Calculated properties

CaFeN (P4/mmm), temperature: 300
functional: Boltzmann equation in r2SCAN
remark: without scattering by electrons or spins; metallic, and in good metals electrons carry most of the heat; the lattice part leaves out scattering by electrons, so may be too high
Tr(κ_L)/3 at 300 K from DFT (r2SCAN) and the Boltzmann transport equation: 34.49 W/m·K
κ_lat along the lowest-conductivity axis (T = 300 K, r²SCAN): 17.16 W/m·K
r2SCAN anisotropy ratio (max/min) of the lattice thermal conductivity κ_L at 300 K: 4

Sr3ErRhO6 (R-3c)
functional: r2SCAN meta-GGA
highest LO frequency of the IR-active modes: 604 cm-1

AlMoPt6 (P4/mmm)
functional: r2SCAN meta-GGA
phonon-limited basal-plane resistivity at 300 K: 31.99 μΩ·cm
phonon-limited resistivity along the c axis at 300 K: 114.8 μΩ·cm
EPC constant λ: 0.528
electron mean free path (EMFP) at 300 K: 3.372 nm

Ti4V2O9 (Cc)
functional: r2SCAN+U
electron effective mass: 12.00 m_e

B20 manganese monogermanide
functional: r2SCAN meta-GGA
calculated band gap: 0.00 eV
measured: band gap 0 eV (a metal, no gap)

La6RuIr (R-3)
functional: r2SCAN meta-GGA
σ_abs/V for a small spherical nanoparticle in water at λ = 400–700 nm: 19 μm²/μm³
σ_abs/V for a small spherical nanoparticle in water at λ = 700–1350 nm: 5.2 μm²/μm³

KTl3(SeO3)2 (C2/m)
functional: r2SCAN shifted to the HSE06 gap
RI at 589 nm (5° from the c axis): 2.06
refractive index at 589 nm for light polarized almost perpendicular to the bc plane: 2.14
index of refraction for b-polarized light (589 nm): 2.17

SrMgBe2H8 (P-3)
functional: r2SCAN meta-GGA
energy above hull (E_hull): 2 meV atom⁻¹
atomization energy per atom: 2.83 eV/atom
density: 1.89 g/cm³

Na2UTeO7 (Ama2), positive charge carriers (holes)
functional: r2SCAN + SOC
remark: The holes are so heavy that they may hop rather than move in bands, which the calculation assumes
absolute Seebeck coefficient S(T = 300 K) at doping level N = 1e+18 cm⁻³: 755 μV/K
absolute Seebeck coefficient S(T = 300 K) at doping level N = 1e+19 cm⁻³: 556 μV/K
absolute Seebeck coefficient S(T = 300 K) at doping level N = 1e+20 cm⁻³: 358 μV/K
absolute Seebeck coefficient S(T = 300 K) at doping level N = 1e+21 cm⁻³: 160 μV/K

ScPtCuZn (F-43m)
functional: r2SCAN meta-GGA
atomic volume: 15.3 Å3/atom

Zn2GeTe4 (I-42m), at T = 600 K
functional: r2SCAN+rVV10
100 × F_cubic/F_harmonic at classical thermal displacements: 28
four-phonon scattering as a percentage of all scattering of heat-carrying phonons: 17
coherence contribution to lattice thermal conductivity in percent: 4

WO2Cl2 (tungsten dichloride dioxide) (Pmc2_1), antisite chlorine on the oxygen sublattice, crystallographic site 2a located at 0, 0.49, 0.48
functional: HSE06 hybrid DFT
remark: further charges may be stable
transition level ε(+/0) measured from the VBM: 2.59 eV
transition level ε(+/0) measured down from the CBM: 0.61 eV